Calculated properties

Calculations on RbLa₅O₅Te₃ (No. 129) with r2SCAN yield a magnetic moment of 0.0 μB per atom.

With r2SCAN, we obtain for Be₃SiAs₂Se₂ (No. 115) a bulk modulus of 82 GPa.

With r2SCAN, we obtain for Zr₃Sn₄Sb₂ (No. 21) a magnetic moment of 0.0 μB per atom.

Calculations on MgRh₃Si₇ (No. 167) with r2SCAN yield a formation energy of -0.5 eV per atom.

With PBEsol, we obtain for Cs2AlH5 (P4/mmm) a calculated band gap of 2.2 eV.

Calculations on InCl₂F (No. 71) with r2SCAN+rVV10 yield a density of 3.84 g/cm³, an energy above competing phases of 4 meV/atom and a cohesive energy of 3.46 eV/atom.

Calculations on Cd₄HgS₃Te₂ (No. 160) (+2.25% shear deformation between [112̄0] and [11̄00]) with HISS yield a calculated band gap of 0.6 eV.

Experimentally, unstrained KNbO3 (P4mm) has a volume of 12.98 Å³/atom (diffraction). With HSE06, we obtain for KNbO3 (P4mm) (+2% uniaxial strain along [001]) a volume of 13 Å³ per atom.

Calculations on PdPt2B (Cmcm) with r2SCAN yield a field gradient Vzz (Pd) of 3.24 ×10²¹ V/m², a field gradient's asymmetry (Pd) of 0.41, a quadrupole coupling size (Pd) of 51.7 MHz, a highest NQR line (Pd) of 15.0 MHz and a field gradient Vzz (B) of -0.17 ×10²¹ V/m².

Calculations on Zr₂FeAu (No. 123) with r2SCAN yield a colour CIELAB (L*) of 75, a colour CIELAB (a*) of 0.00, a colour CIELAB (b*) of 2 and a colour CIELAB (C*) of 2.

Calculations on Ba4PtAu (C2/c) with r2SCAN+rVV10 yield a states at the Fermi level of 0.74 per eV per atom.

Calculations on C₁₃H₂₃ClO (No. 4) with r2SCAN+rVV10 yield a mean Bader charge (C) of 0.06 e, a mean Bader charge (H) of 0.03 e, a mean Bader charge (O) of -1.14 e and a mean Bader charge (Cl) of -0.36 e.

Calculations on interstitial Ga in Ga7AlP8 (F-43m) (in the growth that favours it most) with r2SCAN with HSE06 band edges (remark: further charges may be stable) yield a formation energy with Fermi level in mid gap of 3.42 eV.

Calculations on YAu4Bi (F-43m) with r2SCAN yield a calculated band gap of 0.0 eV.

With r2SCAN, we obtain for AuSn2 (I4/mcm) a permittivity at 633 nm (ε1) of -28 and a permittivity at 633 nm (ε2) of 32.

Calculations on Mg2SBr2 (P-3m1) with HSE06 yield a calculated band gap of 5.0 eV.

Calculations on C₉H₄MnN₂O₄ (No. 14) with r2SCAN+rVV10 yield a formation energy of -0.5 eV per atom.

Calculations on La2Zn4InSi3 (P-4m2) with r2SCAN yield a field gradient Vzz (La) of 4.89 ×10²¹ V/m², a field gradient's asymmetry (La) of 0.50, a quadrupole coupling size (La) of 24.4 MHz, a highest NQR line (La) of 5.08 MHz, a field gradient Vzz (In) of -15.9 ×10²¹ V/m² and a field gradient's asymmetry (In) of 0.00.

With PET-OMat-S (machine-learned potential), we obtain for Y₂Zr₂BiSb (No. 63) a bulk modulus of 76 GPa.

Calculations on Cu₉In₂Ge (No. 139) (ordered I4/mmm structure with 56% unlike-atom pairs) with SG4 (remark: doubtful) yield a density of states within about 0.4 eV of the Fermi level of 0.278 states/eV per atom.

Calculations on C₂H₈IN (No. 12) (at 4.5 gigapascals) with rVV10 yield an electron effective mass of 0.63 electron masses.

Calculations on a Hᵢ center in MgTe₂O₅ (No. 60) with r2SCAN with HSE06 band edges (remark: further charges may be stable) yield a transition level above valence band (+1/-1) of 2.04 eV and a transition level below conduction band (+1/-1) of 1.33 eV.

Calculations on CuPd₅ (No. 155) with OFR2 yield a density of states within about 0.2 eV of the Fermi level of 1.910 states/eV per atom.

Calculations on BaLa2TeO7 (P21/c) with r2SCAN yield a mean Bader charge (Ba) of 1.60 e, a mean Bader charge (La) of 2.18 e, a mean Bader charge (Te) of 3.38 e and a mean Bader charge (O) of -1.33 e.

With r2SCAN, we obtain for V3Ru4Si (R-3m) an electrons per atom (filled shells, V 3d) of 3.8, a band centre from the Fermi level (filled shells, V 3d) of -2.76 eV, an electrons per atom (filled shells, Ru 4d) of 7.4, a band centre from the Fermi level (filled shells, Ru 4d) of -3.55 eV, an electrons per atom (filled shells, Si 3p) of 2.8 and a band centre from the Fermi level (filled shells, Si 3p) of -4.99 eV.

Calculations on Zn₃Al₅SiSb₃Te₄ (No. 6) with r2SCAN+rVV10 yield a density of 4.57 g/cm³, an energy above competing phases of 24 meV/atom and a cohesive energy of 3.26 eV/atom.

With r2SCAN, we obtain for Zr₅S₂ (No. 15) (remark: metallic, and in good metals electrons carry most of the heat) a bulk over shear modulus of 2.70, a longitudinal sound speed of 5.46 km/s, a transverse sound speed of 2.72 km/s, a mean sound speed of 3.05 km/s, a Debye temperature of 337 K and a minimum lattice thermal conductivity of 0.83 W/(m K).

Calculations on C₁₅H₁₆ClN₃O₄ (No. 2) with r2SCAN+rVV10 shifted to the HSE06 gap yield an onset of direct absorption at 1 per μm of 3.59 eV, a calculated onset above band gap of 0.02 eV, an onset of direct absorption at 10 per μm of 3.74 eV, a direct absorption at 589 nm of 0.00 per μm and an efficiency of an ideal solar cell 0.5 μm thick by direct absorption of 0.9 %.

With r2SCAN+rVV10, we obtain for the InGaAs₂(100) [zincblende (110)]/tetragonal BaTiO₃(100) interface a work of separation of 0.699 J/m², a shortest distance across of 2.25 Å and an interface dipole of 0.0363 eV.

Calculations on MgPdSn (110) (No. 216) with r2SCAN yield a work function of 4.2 eV.

With DD-RSH-CAM, we obtain for an Al_Ge center in GeSi₃O₈ (No. 154) (remark: further charges may be stable) a transition level above valence band (0/-1) of 3.49 eV and a transition level below conduction band (0/-1) of 6.48 eV.

With r2SCAN+rVV10, we obtain for AgAl₃As₂Te₂ (No. 115) an energy above hull of 32 meV/atom, a cohesive energy of 3.66 eV/atom, a density of 4.69 g/cm³ and a formation energy with spin-orbit coupling of -0.466 eV/atom.